First-principles data

La2CuO4 (Cmce); r2SCAN+U; frequency of the highest optical mode at q = 0 neglecting LO–TO splitting: 680 cm⁻¹; IR intensity ratio I_max/ΣI: 34 %; integrated intensity of the strongest infrared band: 2009 km/mol per formula unit; total IR intensity per unit volume: 61.38 km/mol per Å³; frequency ω of the phonon with the highest infrared intensity: 216 cm⁻¹; vs experiment: highest zone-centre phonon = 684 cm⁻¹ (10 K, infrared reflectance with Kramers-Kronig analysis)